Calculated properties

compound, space group, functional, remark, result, expt.
C16H20O, "P2_1, #4", HSE06, -, calculated least direct gap 5.29 eV; calculated band gap with spin-orbit coupling 4.95 eV, -
Zn2Ge2AsP3, "C2, #5", HSE06, -, calculated least direct gap 1.94 eV; calculated band gap with spin-orbit coupling 1.78 eV, -
glaserite-type K3Na(SeO4)2, "P-3m1, #164", HSE06, -, calculated least direct gap 6.02 eV; calculated band gap with spin-orbit coupling 6.02 eV, -
Li2GeV2SiO10, "Pm, #6", r2SCAN, -, calculated least direct gap 2.63 eV, -
DySBr, "Pmmn, #59", HSE06, 4f levels left out, calculated least direct gap 3.75 eV, -
CoS2O6F2, "P-3, #147", HSE06, -, calculated least direct gap 5.03 eV, -
Ba5Au2O8, "I4/mmm, #139", HSE06, -, calculated least direct gap 2.85 eV; calculated band gap with spin-orbit coupling 2.85 eV, -
NaLi2US4, I-4m2, HSE06, -, calculated least direct gap 2.26 eV, -
ordered HfSe1.5S1.5, "Pm, #6", HSE06, -, calculated least direct gap 1.37 eV, -
Ba3O(CO4), I4/mcm, HSE06, -, calculated least direct gap 5.26 eV; calculated band gap with spin-orbit coupling 5.20 eV, -
Li4PbGeO6, C2, HSE06, -, calculated least direct gap 4.03 eV; calculated band gap with spin-orbit coupling 3.83 eV; calculated least direct gap with spin-orbit coupling 4.03 eV, -
Ba2CdF6, "Immm, #71", HSE06, -, calculated least direct gap 6.87 eV; calculated band gap with spin-orbit coupling 6.83 eV, -
K3Gd(PO4)2, "P2_1/m, #11", HSE06, -, calculated least direct gap 6.88 eV, -
MgB4, "Pnma, #62", revTPSS, -, calculated least direct gap 0.81 eV, -
tetragonal double perovskite Sr2GaSbO6, -, r2SCAN, -, calculated least direct gap 2.25 eV; calculated band gap with spin-orbit coupling 2.25 eV, "band gap 3.52 eV (powder, 295 K, diffuse reflectance)"
SiI4, "Pa-3, #205", B3LYP, it relaxed far from the starting structure, calculated least direct gap 4.37 eV, -
ABW-type LiZnPO4·H2O, -, r2SCAN, -, calculated least direct gap 4.97 eV, -
C16H10O10Zn2, P-1, HSE06, -, calculated least direct gap 3.52 eV; calculated band gap with spin-orbit coupling 3.52 eV, -
InAsTe3, "P2_1/m, #11", HSE06, -, calculated least direct gap 0.25 eV; calculated band gap with spin-orbit coupling 0.25 eV; density 4.34 g/cm³; energy above competing phases 100 meV/atom, -
CsRb2LaBr6, "P2_1/c, #14", HSE06, -, calculated least direct gap 5.77 eV; calculated band gap with spin-orbit coupling 5.63 eV; calculated least direct gap with spin-orbit coupling 5.63 eV, -
LiLuP2S6, "C2/c, #15", HSE06, -, calculated least direct gap 4.02 eV; calculated band gap with spin-orbit coupling 3.79 eV, -
FrTaSiS5, "P-1, #2", HSE06, -, calculated least direct gap 1.65 eV; calculated band gap with spin-orbit coupling 1.63 eV; calculated least direct gap with spin-orbit coupling 1.63 eV, -
Ga12SbAs2P9, "Cm, #8", HSE06, -, calculated least direct gap 1.18 eV; calculated band gap with spin-orbit coupling 1.14 eV, -
Cs2KSmCl6, "Fm-3m, #225", HSE06, 4f levels left out, calculated least direct gap 6.54 eV, -